## TiPdSi [Pnma]
PBEsol+DMFT at 600 K with a fixed double counting results
magnetic-ion character at the poorer band edge in DMFT, set to 0 if gapless or if a wide band determines the gap: 0.00 %
electronic heat capacity coefficient by DMFT: 1.005 mJ/(mol K²)

## CuSbTeO6 [P-31c]
DFT (r2SCAN) results
hull distance: 121 meV atom⁻¹
cohesive energy: 3.90 eV per atom
DOS at the Fermi level: 0.21 per eV per atom
unenhanced Sommerfeld coefficient γ: 4.50 mJ/(mol K²)
ρ: 6.20 g cm⁻³
formation energy per atom including spin-orbit coupling: -1.028 eV per atom

## Cu3InS6 [Cmmm]
PBEsol+DMFT results
Sommerfeld parameter γ: 11.00 mJ/(mol K²)

## Mn3C [P6322]
DFT (r2SCAN) results
hull distance: 60 meV atom⁻¹
cohesive energy: 4.34 eV per atom
DOS at the Fermi level: 0.73 per eV per atom
unenhanced Sommerfeld coefficient γ: 6.88 mJ/(mol K²)
ρ: 6.25 g cm⁻³
experimental value: Mn3C (Pnma): density 7.53 g/cm³ (X-ray)

## Sc2Co4GaGe3 [P-4m2]
DFT (r2SCAN) results
hull distance: 112 meV atom⁻¹
cohesive energy: 4.52 eV per atom
DOS at the Fermi level: 0.80 per eV per atom
unenhanced Sommerfeld coefficient γ: 19.0 mJ/(mol K²)
ρ: 7.00 g cm⁻³

## ScIr3B [Pm-3m]
DFT (r2SCAN) results
hull distance: 92 meV atom⁻¹
cohesive energy: 7.02 eV per atom
DOS at the Fermi level: 0.42 per eV per atom
unenhanced Sommerfeld coefficient γ: 4.90 mJ/(mol K²)
ρ: 15.05 g cm⁻³
formation energy per atom including spin-orbit coupling: -0.666 eV per atom

## TiCoNi2Sb4 [P3m1]
PET-MAD, harmonic, on a structure that the potential relaxed and DFT didn't results
upper-to-lower edge frequency ratio of the lowest phonon band gap (machine-learning potential, 1 if no gap): 1
MLIP zero-point energy E_ZPE: 30.3 meV atom⁻¹
vibrational entropy at 298 K by a learned potential: 276.0 J/(mol K)

## HfIr6Zn5 [Cmmm]
DFT (r2SCAN) results
hull distance: 62 meV atom⁻¹
cohesive energy: 5.11 eV per atom
DOS at the Fermi level: 0.36 per eV per atom
unenhanced Sommerfeld coefficient γ: 10.3 mJ/(mol K²)
ρ: 16.24 g cm⁻³
formation energy per atom including spin-orbit coupling: -0.391 eV per atom

## glassy cobalt-tantalum-silicon (72 at.% Co, 10 at.% Ta and 18 at.% Si)
DFT (r2SCAN) results
remark: a learned potential made the glass
vibrational entropy at 300 K: 3.45 k_B per atom
zero-point energy: 39.6 meV atom⁻¹

## LuGaO3 [P63cm]
DFT (r2SCAN) results
molar heat capacity at constant volume at 50 K: 14.0 J/(mol K)
molar heat capacity at constant volume at 100 K: 38.0 J/(mol K)
molar heat capacity at constant volume at 200 K: 76.5 J/(mol K)
molar heat capacity at constant volume at 298 K: 96.5 J/(mol K)
molar heat capacity at constant volume at 600 K: 116.5 J/(mol K)
molar heat capacity at constant volume at 1000 K: 121.5 J/(mol K)

## Rh2Pt8Sb [C2/m]
DFT (r2SCAN) results
hull distance: 60 meV atom⁻¹
cohesive energy: 5.41 eV per atom
DOS at the Fermi level: 1.07 per eV per atom
unenhanced Sommerfeld coefficient γ: 27.8 mJ/(mol K²)
ρ: 18.39 g cm⁻³
formation energy per atom including spin-orbit coupling: -0.040 eV per atom

## YScGe2O7 [C2]
DFT (r2SCAN) results
S_vib at 50 K: 13 J/(mol K)
S_vib at 100 K: 51 J/(mol K)
S_vib at 200 K: 135 J/(mol K)
S_vib at 298 K: 207 J/(mol K)
S_vib at 600 K: 367 J/(mol K)
S_vib at 1000 K: 499 J/(mol K)

## Ti4VSe8 [C2/m]
DFT (r2SCAN) results
hull distance: 0.0 meV atom⁻¹
cohesive energy: 4.66 eV per atom
DOS at the Fermi level: 0.44 per eV per atom
unenhanced Sommerfeld coefficient γ: 13.5 mJ/(mol K²)
ρ: 5.32 g cm⁻³

## anatase TiO2 [I41/amd]
DFT (r2SCAN) results
αV/3 (300 K): 4.674 ppm/K
Grüneisen coefficient at a temperature of 300 K: 0.991
heat capacity at 300 K under constant pressure: 55.38 J/(mol K)
entropy at 298.15 K: 49.44 J/(mol K)
experimental value: linear thermal expansion coefficient 5.78 10⁻⁶/K (298.15 K, synchrotron powder X-ray diffraction), heat capacity 55.3 J/(mol K) (anatase, 298.15 K), standard entropy 49.92 J/(mol K) (anatase, 298 K); TiO2 (phase not stated): Grüneisen parameter 1.72

## HfSbTe [Immm]
r2SCAN+rVV10 results
hull distance: 0.0 meV atom⁻¹
cohesive energy: 4.76 eV per atom
DOS at the Fermi level: 0.15 per eV per atom
unenhanced Sommerfeld coefficient γ: 1.05 mJ/(mol K²)
ρ: 9.45 g cm⁻³
formation energy per atom including spin-orbit coupling: -0.760 eV per atom

## Y2Mo4O15 [P21/c]
DFT (r2SCAN) results
S_vib at 50 K: 44 J/(mol K)
S_vib at 100 K: 136 J/(mol K)
S_vib at 200 K: 317 J/(mol K)
S_vib at 298 K: 460 J/(mol K)
S_vib at 600 K: 764 J/(mol K)
S_vib at 1000 K: 1014 J/(mol K)